DFT results

Formula, Symmetry, Case, observed, Method, Result
Ca2IrAu3Ga4, "P-4m2, #115", -, -, r²SCAN, computed band gap with spin-orbit coupling 0.00 eV
LiTlTeSe3, "Cmcm, #63", -, -, HSE, computed band gap with spin-orbit coupling 0.00 eV
Y5Cu2Au, I4/mcm, -, -, r²SCAN, computed band gap with spin-orbit coupling 0.00 eV
Ca2Sn3, "Cmce, #64", -, -, r²SCAN, computed band gap with spin-orbit coupling 0.00 eV
Ti5WMn4, "P4/mmm, #123", -, -, r²SCAN, computed band gap with spin-orbit coupling 0.00 eV
WRhB, "Cmcm, #63", -, -, r²SCAN, computed band gap with spin-orbit coupling 0.00 eV
Ta2W5Mo, Pbam, -, -, r²SCAN, computed band gap with spin-orbit coupling 0.00 eV
Au4GeP10, "R3m, #160", -, -, HSE, computed band gap with spin-orbit coupling 0.00 eV
YbGa2Ge3, "Cmc21, #36", -, -, r²SCAN, computed band gap with spin-orbit coupling 0.00 eV
BaAu4In2, "I4/mcm, #140", -, -, r²SCAN, computed band gap with spin-orbit coupling 0.00 eV
GaAlO3, "C2/m, #12", randomly substituted solid solution, "GaAlO3 (alloy, R-3c): band gap = 6.45 eV (film, XPS energy-loss onset)", HSE, computed band gap with spin-orbit coupling 5.16 eV; computed least direct gap 5.36 eV; computed gap bowing 0.91 eV
Mg2AuAs, "Amm2, #38", -, -, HSE, computed band gap with spin-orbit coupling 0.00 eV